With r²SCAN, we obtain for cubic ZrPbBa2O6 (space group Fm-3m) an electron band mass of 0.39 m_0.
Calculations on tetragonal MoCdPoO6 (space group P-421m) with r²SCAN+rVV10 yield a minimum Mo–O interatomic distance of 1.73 Å, a minimum Po–O interatomic distance of 2.01 Å and a minimum Cd–O interatomic distance of 2.23 Å.
With r²SCAN, we obtain for hexagonal Ni7Er3B2 (space group P63/mmc) an average Bader volume per Er atom of 14.5 Å^3, an average Bader volume per Ni atom of 13.4 Å^3 and an average Bader volume per B atom of 8.0 Å^3.
With r²SCAN, we obtain for monoclinic InSnRbBr2Cl4 (space group C2) (remark: doubtful: the cell and its end members may not have kept one structure) an energy of mixing ΔE_mix (reference states: RbSnInCl6 and RbSnInBr6, both in space group P312) of -2.824 meV atom⁻¹.
With r²SCAN, we obtain for tetragonal Y5P4O (space group I4) a minimum Y–O interatomic distance of 2.21 Å and a minimum Y–P interatomic distance of 2.76 Å.
Calculations on SnTe2 (space group P-3m1) with HSE06 yield a calculated Eg^SOC of 0.00 eV.
Calculations on trigonal HgKSbBr6 (space group P312) with r²SCAN+rVV10 yield a main component Vzz of the EFG tensor at K of -0.177 ×10²¹ V/m², a quadrupole asymmetry parameter for potassium of 0.00, a magnitude of CQ(K) of 0.258 MHz, a highest pure quadrupole resonance frequency of potassium of 0.129 MHz and a quadrupole asymmetry parameter for antimony of 0.00.
Calculations on rhombohedral BaTeO3 (barium tellurite) (space group R-3) with HSE06 yield an atomic volume of 21 Å3/atom. Measurements on BaTeO3 (P21/m) find a volume of 18.76 Å³/atom (diffraction).
Calculations on amorphous Si79Mg13Al8 oxide with r²SCAN with HSE06's shift (remark: a learned potential made the glass) yield a calculated optical band gap Eg from the Tauc plot of 6.85 eV and a n (λ = 633 nm) of 1.517.
Calculations on monoclinic NbTaZr2O8F2 (space group P2) (biaxial ε∥ = +2.25%, (001) plane) with PET-OMAD-S (machine-learned potential) yield an atomic volume of 14 Å3/atom.
Calculations on half-Heusler SnRhTa with r²SCAN yield a density of states effective mass for electrons of 0.73 m_0, a Nc at 300 K of 1.6e+19 cm⁻³, an energy distance from the lowest conduction band to the next of 0.22 eV, an effective mass of holes of 1.1 m_0, a DOS effective mass m*_DOS (holes) of 3.3 m_0 and a Nv at 300 K of 1.5e+20 cm⁻³.
Calculations on cubic AlTlCs2F6 (space group Fm-3m) with r²SCAN shifted to the HSE06 gap yield a threshold energy for direct absorption of 10 per micrometer of 7.02 eV, a direct absorption coefficient at 589 nm of 0.00 per μm and an ideal PCE at 0.5 μm absorber thickness (direct transitions only) of 0.0 %.